Computed values

- intermetallic CaZn2 [Imma]: rev-vdW-DF2 bulk modulus B 47 GPa
- BiMn2O6As [Pnma]: r2SCAN+U atomic volume 14 Å3/atom
- AlHgSBr [P3m1]: PET-MAD-S 1.6+D3(BJ) (machine-learned potential) bulk modulus B 24 GPa
- manganese indium gallium oxide (Mn2InGaO6) [R3]: r2SCAN+U Ga NQCC (absolute value) 9.44 MHz, position of the highest-frequency peak in the gallium NQR spectrum 4.72 MHz
- C11H10Cl2N2NiO [P-1]: r2SCAN+rVV10 atomic volume 11 Å3/atom
- SrPt2P [P6222]: DFT-r2SCAN Im ε_inter at ħω = 3 eV 11, Im ε_inter at ħω = 5 eV 6.3
- silver gallium tin sulfide (Ag2GaSnS4) [I-4]: DFT-r2SCAN V_zz(Ga) 0.37 ×10²¹ V/m², electric field gradient asymmetry η at the gallium nucleus 0.00, Ga NQCC (absolute value) 1.52 MHz, position of the highest-frequency peak in the gallium NQR spectrum 0.759 MHz, V_zz(Sn) -2.36 ×10²¹ V/m², electric field gradient asymmetry η at the tin nucleus 0.00
- karrooite (MgTi2O5) [Cmcm], N on O's site, site 8f at 0 0.31 0.06: r2SCAN with HSE06 band edges ZPL (e⁻ capture at q = 0) 2.67 eV, structural relaxation energy after a defect of charge 0 captures an electron 1.18 eV, avg. phonon energy (e⁻ capture at q = 0) 65 meV, HR factor S, lower limit (e⁻ capture, charge state 0) 18.1, classical barrier for nonradiative electron capture in the 0 charge state 0.47 eV, emission peak energy for radiative electron capture in charge state 0 1.49 eV
- HfMnZn4 [F-43m]: DFT-r2SCAN Hf 5d orbital occupancy per atom 3.7, hafnium 5d band centre (filled states only, Fermi level at zero) -2.28 eV, Mn 3d orbital occupancy per atom 5.8, manganese 3d band centre (filled states only, Fermi level at zero) -2.51 eV, Zn 3d orbital occupancy per atom 9.9, zinc 3d band centre (filled states only, Fermi level at zero) -7.83 eV
- film of Bi2Te2S(0001) (R-3m) on GeSe(001) (Pnma): r2SCAN+rVV10 W_sep 0.239 J m⁻², shortest nearest-neighbor distance across the interface 3.24 Å
- calcium nickel oxide (CaNiO3) [P6_3mc]: r2SCAN+U formation energy relative to the convex hull 66 meV atom⁻¹, theoretical density 4.34 g/cm3
- BaAl2Te4 [Cccm]: r2SCAN+rVV10 V_zz(Ba) 4.25 ×10²¹ V/m², electric field gradient asymmetry η at the barium nucleus 0.30, Ba NQCC (absolute value) 24.2 MHz, position of the highest-frequency peak in the barium NQR spectrum 12.3 MHz, V_zz(Al) -0.32 ×10²¹ V/m², electric field gradient asymmetry η at the aluminum nucleus 0.32
- cesium terbium dysprosium sulfide (Cs3Tb2DyS6) [C2/m], Cs vacancy (VCs), Wyckoff site 4g, x = 0, y = 0.33, z = 0, growth conditions minimizing the defect's E_form: r2SCAN+rVV10 with HSE06 band edges (remark: further charges may be stable) formation energy with the Fermi level at midgap 0.00 eV
- intermetallic ZrIrCoAl [F-43m]: DFT-r2SCAN bulk modulus B 188 GPa
- cesium silver sulfide (Cs4Ag6S5) [P31m]: r2SCAN+rVV10 Cs 5p orbital occupancy per atom 6.0, VBM-referenced center of mass of the occupied Cs 5p partial DOS -8.01 eV, Ag 4d orbital occupancy per atom 9.8, VBM-referenced center of mass of the occupied Ag 4d partial DOS -3.52 eV, S 3p orbital occupancy per atom 5.0, VBM-referenced center of mass of the occupied S 3p partial DOS -1.79 eV
- Sn2Zn2GeO8 [C2/m]: MACE-MPA-0+D3(BJ) (machine-learned potential) ΔH_f -1.7 eV per atom
- intermetallic Pt9Zn2In [P4/mmm], neutral Zn vacancy (VZn), 24-atom simulation cell, with respect to the elemental phases: DFT-r2SCAN ΔE_f 2.2 eV
- InAlP2 [I-42d], interstitial P, in the growth that favours it most: r2SCAN with HSE06 band edges (remark: further charges may be stable) formation energy with the Fermi level at midgap 3.22 eV
- lanthanum tantalum boride (LaTaB4) [P6/mmm]: DFT-r2SCAN calculated fundamental gap including spin–orbit effects 0.00 eV
- gallium(III) nitride, substitutional Cd on the Ga site paired with the Ga vacancy (CdGa–VGa): DFT-HSE06 (remark: Cd_Ga–v_Ga(-4) may not be converged; Cd_Ga–v_Ga can rearrange into a lower defect) E_bind (positive if bound) for E_F at the CBM -1.37 eV
- P42/mnm MgF2(100) on I41/amd ZrSiO4(110), fit 2: r2SCAN+rVV10 with HSE06 band edges valence-band edge of MgF2 above that of ZrSiO4 -2.64 eV, conduction-band edge of MgF2 above that of ZrSiO4 0.498 eV
- K2TlAgCl6 [P21/c]: r2SCAN+rVV10 K 3p orbital occupancy per atom 6.0, VBM-referenced center of mass of the occupied K 3p partial DOS -12.23 eV, Tl 6s orbital occupancy per atom 1.1, VBM-referenced center of mass of the occupied Tl 6s partial DOS -6.52 eV, Tl 6p orbital occupancy per atom 1.3, Ag 4d orbital occupancy per atom 9.8
- copper nickel oxide (CuNi4O5) [P-1]: r2SCAN+U energy above the lowest-energy combination of other phases 33 meV atom⁻¹
- gallium zirconium nitride (Ga2Zr7N7) [P4/nmm]: DFT-r2SCAN ΔH_f -1.6 eV per atom
- HgCl2 [Pnma], +4.5% biaxial strain in the (100) plane, other dimensions held: HSE06+D3 calculated minimum direct band gap 4.507 eV, strain energy E_s 5.646 meV atom⁻¹, average in-plane normal stress (+ tensile, − compressive) 0.644 GPa; vs observed: unstrained HgCl2 (Pnma): optical gap 4.45 eV (300 K, optical absorption edge)
- La2Cr2Si2N [C2/m]: DFT-r2SCAN C44 85.0 GPa, C55 68.2 GPa, C66 65.5 GPa, C15 10.8 GPa, C25 -8.5 GPa, C35 -17.4 GPa
- cobalt platinum selenide (Co2PtSe6) [C2/m]: r2SCAN+rVV10 reflectivity (450 nm) 44 %, reflectivity (550 nm) 45 %, reflectivity (633 nm) 43 %, reflectivity (650 nm) 43 %
- intermetallic VMnAl2 [P4/mmm]: SevenNet-0 (machine-learned potential) C44 74.60 GPa, Poisson's ratio from the Hill-averaged bulk and shear moduli 0.361, longitudinal sound velocity v_l (polycrystalline) 5.975 km s⁻¹, polycrystalline shear wave velocity 2.784 km s⁻¹, Debye temperature from elastic wave velocities 388.0 K
- MgLi2SiS4 [Pmn2_1]: DFT-HSE06 calculated band gap 4.5 eV
- CaY [P-3m1]: DFT-r2SCAN ⟨V_Bader⟩(Ca) 28.1 Å^3, ⟨V_Bader⟩(Y) 46.5 Å^3
- GeOF2 [Pnna]: DFT-HSE06 optical dielectric constant 2.16, optical index n 1.47, birefringence 0.063, sub-bandgap reflectance 0.036, electronic polarisability 3.77 Å³ per formula unit
- Pt4Sr2As2P [I-4m2]: DFT-r2SCAN As NQCC (absolute value) 33.7 MHz, position of the highest-frequency peak in the arsenic NQR spectrum 17.5 MHz, V_zz(P) 1.60 ×10²¹ V/m², electric field gradient asymmetry η at the phosphorus nucleus 0.00